First-principles data

ceria (CeO₂) (Fm3̄m, cubic), +2% biaxial strain in the (001) plane
functional: r2SCAN
lowest zone-centre optic mode frequency (negative when imaginary): 246.0 cm-1

TaCaCsO₄ (R3̄, rhombohedral), gap: HSE06, wavelength: 589, thickness: 500
functional: r2SCAN
calculated Kane parameter E_p for the transition across the lowest direct bandgap: 0.00 eV

orthorhombic CaCl₂ (Pnnm, orthorhombic)
functional: r2SCAN
volume per atom: 28.1 Å³ per atom
lab value: volume = 28.09 Å³/atom (diffraction)

Li–O in AlN
functional: VASP (PBE+U)
defect level above the VBM: 1.341 eV
energy barrier for hole capture: 0.220 eV
DLTS peak position: 578 K
radiative electron capture coefficient: 0.198 10⁻¹³ cm³/s

GaIn₂N₃ (P3m1, trigonal), -4.5% biaxial strain in the (0001) plane
functional: PBEsol+D3(BJ)
calculated bandgap: 0.00 eV

MoWS₂Se₂ (P3m1, trigonal), +2% uniaxial strain along [11-20]
functional: PBE+D3(BJ)
avg. transverse strain ε_T: -0.358 %

InTlLi₂O₄ (I4̄m2, tetragonal)
functional: r2SCAN
remark: without LO-TO splitting
highest-frequency Γ mode without LO–TO splitting: 527 cm-1

zvyagintsevite (PbPd₃)
functional: LDA
polycrystalline Poisson's ratio ν (Hill average): 0.354
polycrystalline P-wave velocity: 4.318 km s⁻¹
transverse sound velocity v_t of the polycrystalline aggregate: 2.050 km s⁻¹
Debye temperature derived from elastic moduli: 272.4 K

Hg₂P₂O₇·2H₂O (P1̄, triclinic)
functional: DD-RSH-CAM with spin-orbit coupling
calculated bandgap: 5.75 eV

InBO₂ (R3̄m, rhombohedral)
functional: r2SCAN
magnetization M: 0.00 μ_B/atom

Zr2CH (Fd-3m)
functional: PBE
magnetization M: 0.00 μ_B/atom

anatase (TiO₂), +1% biaxial strain in the (001) plane
functional: PBEsol
volume per atom: 11.4 Å³ per atom
lab value: unstrained TiO2 (I41/amd): volume = 11.35 Å³/atom (298 K, diffraction)

Sr2ScRuO6 (P21/c)
functional: r2SCAN
magnetization: 0.00 T

Rb2Au3Tl (Pmma)
functional: r2SCAN
volumetric mass density: 9.00 g/cm3
energy relative to the most stable decomposition products: -33 meV atom⁻¹
cohesive energy per atom: 2.64 eV/atom
density of states at the Fermi level: 0.09 per eV per atom

Mn₂CsF₆ (Pnma, orthorhombic)
functional: r2SCAN+U
calculated bandgap: 0.57 eV

Mo₂WS₃Se₃ (Cm, monoclinic), sheet, 1 layer
functional: PBE+D3(BJ)
cleavage energy: 0.57 J/m2